Q: What does r²SCAN+rVV10 give for Pb3Xe11F58P6 (#12)?
A: The theoretical band gap is 3.4 eV.

Task: estimate the HSE06 result for HfBa2OS3 (#71).
Answer: theoretical band gap 2.6 eV

Q: What does SOGGA give for Zn2Pb4Se3Te3 (#8) (in the unit cell of Pb4Cd2Se3Te3)?
A: The theoretical band gap is 0.3 eV.

Q: What does optB88-vdW give for C5H13Cl3N2Mn (#4)?
A: The theoretical band gap is 2.6 eV.

Q: What does HSE06 give for lithium iridate (Li2IrO3) (#15)?
A: The theoretical band gap is 1.7 eV.
As measured, Li2IrO3 (C2/m) has a band gap of 0.34 eV (optical conductivity onset).

Task: estimate the SG4 result for NaLi2Sb (R3m).
Answer: theoretical band gap 0.5 eV

Task: estimate the HSE06 result for Sc3GaAlN5 (Imm2).
Answer: theoretical band gap 1.8 eV

Q: What does evGW0@r²SCAN give for NbNa7O6 (#146)?
A: The theoretical band gap is 5.0 eV.

Q: What does r²SCAN+rVV10 give for magnesium indium telluride (MgIn2Te4) (#166)?
A: The theoretical band gap is 0.6 eV.

Q: What does HSE06+D3 give for F (Fmmm) (at 3 GPa) (remark: doubtful: two programs disagree under rVV10)?
A: The theoretical band gap is 5.5 eV.

Q: What does HSE06 give for Pd2Te (I4/mmm)?
A: The theoretical band gap is 0.0 eV.

Q: What does SCAN0 give for C4H4GaI3N2 (#2)?
A: The theoretical band gap is 4.3 eV.

Task: estimate the HSE06 result for SnRhAgS3 (#63).
Answer: theoretical band gap 0.2 eV

Q: What does r2SCAN give for Os3MnZr2 (#166)?
A: The theoretical band gap is 0.0 eV.

Q: What does HSE06 give for PaY2Rb2S6 (#12)?
A: The theoretical band gap is 2.0 eV.

Q: What does r2SCAN give for GaCu2AgTe4 (#25)?
A: The theoretical band gap is 0.0 eV.